First-principles data

1. Sb2Al2P3As in P3m1: DFT (PBEsol) atomic volume 25.0 Å^3/atom
2. SnMgO2 in Aem2, ultrathin sheet, 3 ML: rev-vdW-DF2 energy of cleavage 0.42 J m-2
3. PtZnGe in F-43m: r2SCAN meta-GGA bandwidth of hyperbolic dispersion 0.00 eV, C* value in CIELAB colour space 37, L* 87, color coordinate a* -1, CIELAB yellow-blue coordinate b* 37, smallest eigenvalue of the plasma frequency tensor 7.91 eV
4. Ni3Co3O8 in R-3m: derived from a Pourbaix diagram (r²SCAN+U, with tabulated energies of ions and oxides) maximum Pourbaix decomposition energy per Ni atom at pH 14 from 0.6 to 1.5 V 0.54 eV
5. PbSi2C3 in Imm2: PW91 (remark: doubtful: it includes the strain energy of another functional's geometry) formation energy 0.40 eV/atom
6. Na5LiAs in P4/nmm: DFT (PBE) mass per unit volume 1.53 g/cm3, energy relative to competing phases 94 meV/atom, E_coh per atom 1.63 eV/atom, Fermi-level density of states 0.40 per eV per atom
7. dibismuth tritelluride in R-3m, ultrathin sheet, 3 ML: vdW-DF-C09 surface electron affinity (EA) 4.45 eV [experimental value: Bi2Te3 (R-3m): surface electron affinity = 5.2 eV]
8. Zn2GaSbN4 in Pc, temperature: 300: r2SCAN meta-GGA lattice thermal conductivity along the most conductive direction at 300 K (BTE, r2SCAN) 57.62 W/m-K, average lattice thermal conductivity κ_L at 300 K without isotope scattering (Boltzmann transport equation, r2SCAN) 56.69 W/m-K, fractional four-phonon contribution to the inverse lifetime of heat-carrying phonons at 300 K from Boltzmann transport theory at the r2SCAN level 5 %, thermal-conductivity-weighted median phonon mean free path at 300 K from r2SCAN BTE calculations 427.2 nm
9. hcp elemental cadmium in P6_3/mmc, +1.5% [0001]/[11-20] shear strain: DFT (PBE) D(E) averaged from about 0.2 eV below to about 0.2 eV above E_F 0.299 states/eV per atom, Fermi-surface average of v_F 11.93 10⁵ m/s, energy relative to the unstrained structure 0.017 meV/atom, shear component of the stress tensor -0.018 GPa
10. BaAl2Si2 in Pnma: r²SCAN+D3 formation energy -0.37 eV/atom
11. KCaRh4As4 in Cmmm: r2SCAN meta-GGA atomic volume 19.7 Å^3/atom
12. Na3Dy(BO3)2 in P212121: r2SCAN meta-GGA mass per unit volume 3.95 g/cm3, energy relative to competing phases 8 meV/atom
13. rock-salt lutetium(III) nitride: r2SCAN meta-GGA shear modulus 155 GPa, Young's modulus (Y) 364 GPa
14. Ca3NSb in Pm-3m: DFT-LDA atomic volume 21.4 Å^3/atom [experimental value: volume = 22.87 Å³/atom (diffraction)]
15. SrY5As4 in R-3m: r2SCAN meta-GGA (remark: the magnetic order is undecided) net spin moment 0.03 μB per atom
16. ScAl2N3 in Cmc2_1: r2SCAN meta-GGA atomic volume 11.5 Å^3/atom
17. lithium metaarsenate in R-3c: SevenNet-l3i5+D3(BJ) (machine-learned potential) formation energy -1.38 eV/atom
18. thallium monofluoride in P-43m: the Bethe-Salpeter equation (on r²SCAN's bands) Bethe-Salpeter binding energy E_b of the first singlet exciton 0.256 eV, splitting between the lowest singlet and the lowest bright exciton 4 meV, total oscillator strength of the lowest bright exciton 1.62 per nm³, singlet–triplet exchange splitting of the lowest exciton 70.2 meV
19. K2HgO2 in I4/mmm: PBE0@PBE calculated electronic band gap 4.41 eV
20. Pb2O(SO4) in C2/m: r2SCAN meta-GGA formation energy -1.53 eV/atom [experimental value: formation enthalpy = -1182 kJ/mol (298 K)]
21. Na3AlF6 in R-3: r²SCAN, of the electrons alone, at long wavelengths optical birefringence 0.003, n 1.334 [experimental value: Na3AlF6 (P21/c): refractive index = 1.35 (at 5000 nm); Na3AlF6 (cryolite, monoclinic, P21/c): size of the birefringence = 0.001 (at 589 nm, maximum birefringence)]
22. BaB2O3F2 in P321: r2SCAN meta-GGA mass per unit volume 4.71 g/cm3, E_coh per atom 6.24 eV/atom
23. Ga2PSb in P-4m2: r2SCAN meta-GGA wavenumber of the lowest-lying optical phonon at the Brillouin zone centre (negative if imaginary) 73.48 cm-1
24. In6RuO12 in R-3: r2SCAN meta-GGA calculated electronic band gap 0.06 eV
25. CuP4Se3Cl in P2_1/c: r²SCAN+rVV10 mass per unit volume 3.53 g/cm3, energy relative to competing phases 18 meV/atom, E_coh per atom 3.32 eV/atom
26. rock-salt scandium(III) nitride: r2SCAN meta-GGA calculated electronic band gap 0.28 eV [experimental value: band gap = 0.9 eV]
27. orthorhombic Y3Ge5: r²SCAN, from the Fermi surface ⟨ħω_p⟩ 2.64 eV
28. CsBiS2 in R-3m: r²SCAN+rVV10 lowest optical phonon frequency at Γ 41 cm-1, ω_max(Γ) with LO–TO splitting 265 cm-1, average frequency of the IR-active modes 56 cm-1
29. Cs2SrF4 in I4/mmm, compare: mixture: DFT-LDA V_0 (LDA) 21.98 Å^3/atom, formation energy in the local density approximation -3.390 eV/atom
30. wurtzite manganous oxide: r²SCAN+U energy gain of the lowest magnetic state found (collinear or noncollinear) over the trial's own order 0.0 meV per magnetic atom, stabilisation energy of non-collinear magnetic order at fixed crystal structure 0.5 meV per magnetic atom, energy lowering from the most stable collinear to a non-collinear spin structure 0.0 meV per magnetic atom, energy gain of noncoplanar order over the lowest coplanar or collinear state 0.0 meV per magnetic atom, energy gain of the most stable spin configuration, collinear or otherwise, over ferromagnetic alignment 139 meV per magnetic atom, magnetisation with non-collinear order allowed 0.00 T
31. Tl2AlF5 in P4/mmm: HSE06 hybrid DFT calculated minimum direct band gap 5.08 eV
32. ordered YAs0.25P0.75 in Pm-3m: DFT (PBEsol) transverse sound velocity v_t of the polycrystalline aggregate 3.537 km s⁻¹, θ_D from elastic constants 413.3 K